Simulation summary

## beta-mercuric sulfide (HgS)
PBEsol results
overall Grueneisen parameter (T = 300 K): 0.338
isobaric heat capacity at 300 K: 47.00 J/(mol K)
absolute entropy at 298.15 K: 87.48 J/(mol K)
observed: heat capacity 48.8 J/(mol K) (sphalerite, 300 K), standard entropy 19.9 cal/(mol K) (metacinnabar)

## sphalerite (zinc(II) sulfide) (ZnS), at a pressure of 5 GPa
PBEsol results
overall Grueneisen parameter (T = 300 K): 0.556
isobaric heat capacity at 300 K: 44.30 J/(mol K)
absolute entropy at 298.15 K: 57.08 J/(mol K)
observed: ZnS (F-43m) at ambient pressure: heat capacity 46 J/(mol K) (298.15 K, evaluated table of thermochemical data); ZnS (sphalerite, F-43m) at ambient pressure: standard entropy 57.7 J/(mol K) (298.15 K); ZnS (zincblende, F-43m) at ambient pressure: Grüneisen parameter -0.14 (low-temperature limit, from thermal expansion)